DFT results

DFT-r2SCAN run on Gd4Ru6O19 (I23) finished: total magnetic moment per atom = 1.24 Bohr magnetons per atom
DFT-r2SCAN run on half-Heusler NbCoGe finished: total magnetic moment per atom = 0.00 Bohr magnetons per atom
DFT-r2SCAN run on NaYbSe2 (R-3m) finished: total magnetic moment per atom = 0.00 Bohr magnetons per atom [observed: saturation moment per atom = 0.375 μB (single crystal, in a saturating field, in the basal plane, 0.47 K, high-field magnetization)]
mBEEF run on Fe3Co2Ni7 (C2), under biaxial strain of -2% in the (001) plane finished: total magnetic moment per atom = 1.44 Bohr magnetons per atom
DFT-r2SCAN run on La3Co (Pnma) finished: total magnetic moment per atom = 0.11 Bohr magnetons per atom
DFT-r2SCAN run on BaYHO2 (Imma) finished: total magnetic moment per atom = 0.00 Bohr magnetons per atom
r2SCAN+D3(BJ) run on Hf2TiO5 (Cmc21) finished: total magnetic moment per atom = 0.25 Bohr magnetons per atom
DFT-r2SCAN run on MoMn3Ga2C2 (P3m1) finished: total magnetic moment per atom = 0.00 Bohr magnetons per atom